Calculated properties

* MgK6Br8 [Fm-3m, no. 225]: r²SCAN+rVV10 max. phonon frequency 232 1/cm, maximum longitudinal phonon frequency at the Gamma point 232 1/cm, average phonon frequency 105 1/cm, Debye temp. (from avg. phonon frequency) 201 K, largest phonon band gap 40 1/cm, vibrational zero-point energy 19.5 meV/atom
* Hf2TeSe3 [P-3m1, no. 164]: r²SCAN+rVV10 shifted to the HSE06 gap calculated offset of the absorption onset above the band gap 0.21 eV, direct absorption onset at α = 10 μm⁻¹ 1.77 eV, 589 nm absorption coefficient due to k-conserving transitions 35 per μm, theoretical maximum power conversion efficiency of a 0.5 μm thick solar cell from direct absorption 13.9 %
* Mn3Ti2Si [R-3m, no. 166], double counting: fixed, bands: pbesol, kelvin: 300: PBEsol+DMFT at 300 K with a fixed double counting smaller of the magnetic-ion shares of the valence and conduction band edge states in DMFT, taken as 0 when no gap exists or a wide band sets it 0.00 %
* Al2In2N3Sb [Pm, no. 6], +3% isotropic strain within the (100) plane: LDA calculated bandgap 0.00 eV
* Mg2BaP2 [P-3m1, no. 164], potassium atom occupying a barium lattice site: r²SCAN+rVV10 with HSE06 band edges (0/-) level relative to the valence band maximum 0.05 eV, (0/-) level's depth below the conduction band minimum 1.74 eV
* Chevrel-phase Mo6NdSe8: r2SCAN mean Nd Bader volume 20.4 Å3, mean Mo Bader volume 14.2 Å3, mean Se Bader volume 26.2 Å3
* A15 SnTa3: HSE06 E_f -0.13 eV atom⁻¹
* Pb2B2O5 [P1, no. 1], oxygen self-interstitial, at the defect's most favorable μ limit: r²SCAN with HSE06 band edges (remark: further charges may be stable) charge-state 0 formation energy (EF at the VB maximum) 1.54 eV, charge-state -1 formation energy (EF at the VB maximum) 3.37 eV, charge-state -2 formation energy (EF at the VB maximum) 5.22 eV
* AlPtRuMn [F-43m, no. 216]: PBEsol magnetic moment per atom 1.00 μB per atom
* BiPbO2F [P3m1, no. 156]: r²SCAN+rVV10 shifted to the HSE06 gap no(589 nm) 2.35, refractive index at 589 nm for light polarized along c 2.33
* SrYF5 [C2/c], interstitial F: r²SCAN with HSE06 band edges zero-phonon line for electron capture in charge state 0 7.38 eV, Franck-Condon shift dFC for capture of an electron by a center of charge 0 3.25 eV, free-to-bound emission peak (radiative electron capture, initial q = 0) 4.13 eV, photoluminescence linewidth at 300 K for recombination of a conduction-band electron with the defect in charge state 0 1.08 eV
* AuCuNi2N [P4/mmm, no. 123]: r2SCAN D(EF) with spin-orbit interaction 0.48 per eV per atom
* Ti2Cd [Fmmm]: WC volume 17.7 Å³ per atom; vs experimental value: Ti2Cd (I4/mmm): volume = 18.36 Å³/atom (diffraction)
* Bi4AuAg3Ba2 [P-4m2, no. 115]: r²SCAN+rVV10 average interband ε₂ between 800 and 2500 nm 19
* WMnCa2O6 [R3, no. 146]: r²SCAN+SOC MAE/V 0.023 MJ/m³, anisotropy energy E_ani 0.018 meV per magnetic atom
* Au2Ag6Sb [Immm, no. 71]: r2SCAN (remark: metallic, and in good metals electrons carry most of the heat) ratio of bulk to shear moduli (K/G) 4.58, longitudinal wave velocity 3.35 km/s, transverse sound velocity 1.38 km/s, mean sound velocity vm 1.56 km/s, TD 176 K, minimum lattice thermal conductivity 0.49 W m-1 K-1
* GaPt [Pnma, no. 62]: r2SCAN Pt 5d electron count per atom (filled states) 9.0, barycentre of the filled part of the Pt 5d band referenced to the Fermi energy -3.66 eV, Ga 4s electron count per atom (filled states) 1.2, barycentre of the filled part of the Ga 4s band referenced to the Fermi energy -6.77 eV, Ga 4p electron count per atom (filled states) 2.0, barycentre of the filled part of the Ga 4p band referenced to the Fermi energy -4.09 eV
* IrCo2Zr5 [I4/mcm, no. 140]: r2SCAN calculated band-gap energy (incl. SOC) 0.00 eV
* Ni2NpGe2 [I4/mmm, no. 139]: r2SCAN unscreened free-electron (Drude) plasma energy 3.55 eV, lowest plasmon excitation energy 16.31 eV, fraction of incident sunlight absorbed by an opaque specimen 47 %, daylight transmission at 10 nm thickness 37 %, average interband ε₂ between 800 and 2500 nm 27
* Pd6ZrDy [Fm-3m, no. 225]: r2SCAN (remark: 4f moments left out) magnetic moment per atom 0.00 μB per atom
* Zn8TcSi7Sb16 [I-4, no. 82]: PBEsol E_f 0.12 eV atom⁻¹
* BiInTeS2 [P21/m], N on Te's site, in the growth that favours it most: r²SCAN+rVV10 with HSE06 band edges charge-state +1 formation energy (EF at the VB maximum) 2.98 eV, charge-state -1 formation energy (EF at the VB maximum) 3.87 eV
* AgCuAsP3 [P21/c, no. 14]: strained cells' levels (r²SCAN, without spin-orbit coupling) deformation potential E_def of the valence band 1.7 eV
* MnMg2Se3 [Imm2, no. 44], at a pressure of 4 GPa: BEEF-vdW largest local magnetic moment (spin contribution) 4.235 μB
* BiPtMg [F-43m, no. 216]: r2SCAN bulk modulus 92 GPa
* NaCl-type ThC, NM calculation: r2SCAN crystallographic density Dx 10.51 g/cc, cohesive energy per atom 7.19 eV atom⁻¹, electronic density of states at the Fermi level N(EF) 0.395 per eV per atom; vs experimental value: ThC (Fm-3m): density = 10.7 g/cm³, cohesive energy = 1435 kJ/mol (heats of formation)
* ZnCo4Ti3 [R-3m, no. 166]: r2SCAN slope of ln(magnetic moment) vs. ln(volume) 2.49, B 167 GPa
* AuPt3Ru2V2 [Fmmm, no. 69]: LDA DOS within ~0.4 eV of EF 1.024 states/eV per atom, spin polarization near the Fermi level 26.47 %, largest local magnetic moment (spin contribution) 0.574 μB
* InSiGe2C3N [Pm, no. 6]: PBEsol ε(0) 11.6
* La4Te2I3 [P-3m1, no. 164]: HSE06+D3 volume 34.3 Å³ per atom
* HfNbB4 [P6/mmm]: r2SCAN ωp 6.94 eV, root-mean-square Fermi velocity 8.86 ×10⁵ m/s, bulk resistivity × electron mean free path 9.30 ×10⁻¹⁶ Ω m², minimum plasma frequency 6.62 eV, max. plasma freq. 7.10 eV, ρλ product along the best axis 8.81 ×10⁻¹⁶ Ω m²
* Pt5Cr [Cmmm, no. 65]: r2SCAN slope of ln(magnetic moment) vs. ln(volume) 0.85, B 245 GPa